Computed values

HfIr3 (space group Pm-3m) | LDA (remark: without LO-TO splitting) | highest optical phonon frequency at Γ: 181 cm⁻¹
BeCdGeO4 (space group I-4) | SevenNet-0+D3(BJ) (machine-learned potential) (remark: without LO-TO splitting) | highest optical phonon frequency at Γ: 776 cm⁻¹
ZrAgZn (space group P-6m2) | PBEsol (remark: without LO-TO splitting) | highest optical phonon frequency at Γ: 196 cm⁻¹
Ag4CuGaAs (space group P4/mmm) | PBEsol (remark: without LO-TO splitting) | highest optical phonon frequency at Γ: 179 cm⁻¹
WTe2 (space group Pmn21) | PET-OMat, harmonic, on a structure that the potential relaxed and DFT didn't (remark: without LO-TO splitting) | highest optical phonon frequency at Γ: 228 cm⁻¹
Sn6SSeTe4 (space group P3m1) | r²SCAN+rVV10 (remark: without LO-TO splitting) | highest optical phonon frequency at Γ: 192 cm⁻¹
Sc3SiC (space group Pm-3m) | SevenNet-l3i5 (machine-learned potential) (remark: without LO-TO splitting) | highest optical phonon frequency at Γ: 488 cm⁻¹
Li2InGaO4 (space group I-4) | HSE06 (remark: without LO-TO splitting) | highest optical phonon frequency at Γ: 675 cm⁻¹
ZnSbF5 (space group P21/c) | r²SCAN (remark: without LO-TO splitting) | highest optical phonon frequency at Γ: 567 cm⁻¹
Cs2AgSbCl6 double perovskite (space group Fm-3m) | PBEsol (remark: without LO-TO splitting) | highest optical phonon frequency at Γ: 269 cm⁻¹; vs expt.: highest zone-centre phonon = 288 cm⁻¹ (powder, Raman)
Hg4ZnSe2Te3 (space group Imm2), +3% shear strain between [001] and [010] | PET-OMAD-S (machine-learned potential) (remark: without LO-TO splitting) | highest optical phonon frequency at Γ: 183 cm⁻¹
NbRuSi (space group P-6m2), +3% biaxial strain in the (10-10) plane, other dimensions held | r²SCAN (remark: without LO-TO splitting) | highest optical phonon frequency at Γ: 340 cm⁻¹